formula & space group & system & functional & remark & result & experiment \\
\hline
tetragonal yttrium oxychloride & - & - & r²SCAN & - & V/N 16.9 Å^3/atom & volume = 16.75 Å³/atom (diffraction) \\
tetragonal MgZrNi2Sb2 (magnesium zirconium nickel antimonide) & I-42d & - & r²SCAN & - & antimony 5p occupation number per atom 4.0; occupied Sb 5p band center relative to the valence band maximum -3.79 eV & - \\
orthorhombic MnGaSe3 (manganese gallium selenide) & Cmc21 & at T = 300 K & r²SCAN+rVV10 & metallic, and in good metals electrons carry most of the heat; the lattice part leaves out scattering by electrons, so may be too high & κ_L 3.8 W/m·K; isotopically pure lattice thermal conductivity 3.8 W/m·K; lattice thermal conductivity at a grain size of 100 nm 2.7 W/m·K; lattice heat diffusivity 2.2 mm²/s; isochoric heat capacity per unit volume 1.72 MJ/(m³ K); heat-capacity-weighted relative anharmonic linewidth (% of phonon frequency) 1.5 & - \\
Rb4H2IBr & P2/m & - & r²SCAN+rVV10 & - & mean Bader atomic volume of rubidium 31.6 Å3; mean Bader atomic volume of hydrogen 24.8 Å3; mean Bader atomic volume of iodine 58.0 Å3; mean Bader atomic volume of bromine 47.9 Å3 & - \\
infinite-layer SrCuO2 & - & oxygen vacancy hopping, path: the easiest that leads in all three directions & r²SCAN on a learned potential's paths & - & 3D migration barrier 1.19 eV & - \\
Y2Bi4S9 & C2/m & neutral S vacancy & HSE06+D3 & - & vacancy-induced change in total magnetic moment 0.00 μB & - \\
CsCl-type LaIn & Pm-3m & - & r²SCAN, for the best-conducting or the mean polarisation & above a zero of ε1 at 0.43 eV that is too damped to count & lowest plasmon energy (best-conducting or mean polarization) 10.16 eV & - \\
BaPd2SnSb & P21/m & - & r²SCAN & - & magnetic moment 0.00 μB/atom & - \\